Calculated properties

Task: estimate the r²SCAN+rVV10 result for rhombohedral LaAlO3(01-12)/TiAl(001), which rearranged (remark: carriers leaked into the film; an idealized interface; this method failed its lab check).
Answer: inverse interface capacitance (electronic response only) 0.9 m²/F and interface contribution to EOT (frozen ions) 0.3 angstrom

Task: estimate the r²SCAN + SOC result for electron transport in AlMgY [P-62m] (remark: The undoped crystal's own electrons and holes change the coefficient by 10 μV/K or more up to 10²¹ per cm³ at 300 K, up to 10²¹ at 600 K and up to 10²¹ at 900 K, and the second set's often at heavier doping and lower temperature too. Those values hang on the overlap, and on giving electrons and holes the same relaxation time. r2SCAN can close a real gap. HSE06 gives these bands no gap).
Answer: thermoelectric power (TEP) at 600 K with doping of 1e+18 per cubic centimetre -26 μV/K, thermoelectric power (TEP) at 600 K with doping of 1e+19 per cubic centimetre -27 μV/K, thermoelectric power (TEP) at 600 K with doping of 1e+20 per cubic centimetre -29 μV/K and thermoelectric power (TEP) at 600 K with doping of 1e+21 per cubic centimetre -38 μV/K

Q: What does r²SCAN+rVV10 give for ZrTiGe2Te2 [P4mm]?
A: The DOS(EF) (with SOC) is 0.22 per eV per atom.

Q: What does r2SCAN give for In7N8Y [Cm]?
A: The elastic shear modulus is 50 GPa and the modulus of elasticity is 134 GPa.

Task: estimate the r2SCAN result for Ag2Pd5Zn [I4/mmm].
Answer: nearest-neighbour Pd–Ag distance 2.77 angstrom, shortest Pd–Pd bond length 2.77 angstrom and nearest-neighbour Pd–Zn distance 2.77 angstrom

Q: What does r²SCAN+rVV10 give for CuK2NbS4 [Fddd]?
A: The electron effective mass is 1.90 mₑ.

Task: estimate the rMS-RPBEl result for P2RhU [P4/nmm].
Answer: DOS near EF (about ±0.2 eV) 1.105 states/eV per atom

Q: What does PBEsol give for CuMoPt [I4mm]?
A: The lowest optical phonon frequency at Γ (imaginary shown as negative) is 139.3 1/cm, the basal-plane resistivity due to electron-phonon scattering at 300 K is 12.71 μΩ-cm, the ρph(300 K) along c is 17.14 μΩ-cm, the EPC constant λ is 0.312 and the electronic mean free path at T = 300 K is 8.544 nm.

Task: estimate the WC result for CoFeNiPd [P2/m] ((001) biaxial strain, ε = +1%).
Answer: magnetic moment 1.39 μB per atom
Measurements on unstrained Fe0.25Co0.25Ni0.25Pd0.25 (alloy, Fm-3m) find a saturation moment per atom of 1.478 μB (magnetization isotherm at 50 K).

Q: What does r2SCAN give for Ir2RuSc8 [C2/m]?
A: The single-crystal elastic constant C46 is 4.3 GPa.

Q: What does r²SCANh give for Bi7Ca12Ge12O48Sb [R-3]?
A: The ΔEf is -2.19 eV atom⁻¹.

Q: What does HSE06 give for a Fe substitutional on Si in La–Si–O glass (18.2 at.% La, 18.2 at.% Si and 63.6 at.% O) (arithmetic mean over sites) (remark: this method missed its lab check; a learned potential made the glass; only 2 of 6 sites gave a value)?
A: The vertical trap level above the valence band edge for q = 0 → +1 is -0.20 eV, the EC − Et, vertical transition 0 → +1 is 6.25 eV, the vertical trap level above the valence band edge for q = -2 → -3 is 6.44 eV and the EC − Et, vertical transition -2 → -3 is -0.60 eV.

Task: estimate the r²SCAN+rVV10 result for Ni3Si(110)/SrP(10-10).
Answer: shortest film–substrate distance 2.21 angstrom and interface dipole potential 1.82 eV

Task: estimate the rVV10 result for B2 uranium monobismuthide.
Answer: ΘD (elastic) 148.1 K

Q: What does PBEsol give for a neutral Cr vacancy in CrCo5As [P4/mmm] (28-atom cell, from the pure elements) (remark: doubtful)?
A: The ΔEf is 3.38 eV.

Q: What does r²SCAN + SOC give for hole carriers in PtSSe [P3m1] (remark: The undoped crystal's own electrons and holes change the coefficient by 10 μV/K or more up to 10¹⁸ per cm³ at 300 K, up to 10¹⁹ at 600 K and up to 10²⁰ at 900 K, and the second set's often at heavier doping and lower temperature too. Those values, of which some even have their sign reversed, hang on the gap, and on giving electrons and holes the same relaxation time. r2SCAN usually makes a gap too narrow. HSE06 gives these bands a gap of 0.58 eV)?
A: The peak thermoelectric power factor per relaxation time at 300 K is 11 ×10¹⁰ W/(m K² s), the peak thermoelectric power factor per relaxation time at 600 K is 33 ×10¹⁰ W/(m K² s) and the peak thermoelectric power factor per relaxation time at 900 K is 61 ×10¹⁰ W/(m K² s).

Q: What does r²SCAN + SOC give for electron transport in MgO6TeZn2 [C2/c]?
A: The thermoelectric power (TEP) at 600 K with doping of 1e+18 per cubic centimetre is -438 μV/K, the thermoelectric power (TEP) at 600 K with doping of 1e+19 per cubic centimetre is -245 μV/K and the thermoelectric power (TEP) at 600 K with doping of 1e+20 per cubic centimetre is -89 μV/K.

Task: estimate the GAM result for calcium trisulfide [Aea2] ((001) biaxial strain, ε∥ = -2.25%, ε⊥ = 0).
Answer: strain energy per atom 7.004 meV per atom and mean in-plane normal stress in the tension-positive convention -2.070 GPa

Task: estimate the r²SCAN+U result for O8SrTi4 [C2/m].
Answer: bulk modulus B0 89 GPa

Q: What does HSE06 give for Fe5AgGe2 [P-4m2] (middle pair) (remark: doubtful: it includes the strain energy of another functional's geometry)?
A: The defect–defect interaction energy (negative if attractive) is 0.391 eV.

Q: What does PBEsol give for SnTaSbO6 [C2] (remark: doubtful)?
A: The static dielectric constant ε0 is 23.5.

Task: estimate the HSE06 + SOC result for IrNbSn [F-43m].
Answer: thermopower S (undoped, T = 900 K) -308 μV/K

Task: estimate the HSE06 result for the Ag3Al6Zn (10-10) surface [P-3m1] (7.6 Å slab) (remark: doubtful: it includes the strain energy of another functional's geometry).
Answer: surface energy γ 0.78 J m-2

Q: What does HSE06 give for Zr4TiMg5 [P4/mmm] (+2% biaxial strain in the (001) plane, other dimensions held)?
A: The theoretical band gap Eg is 0.00 eV.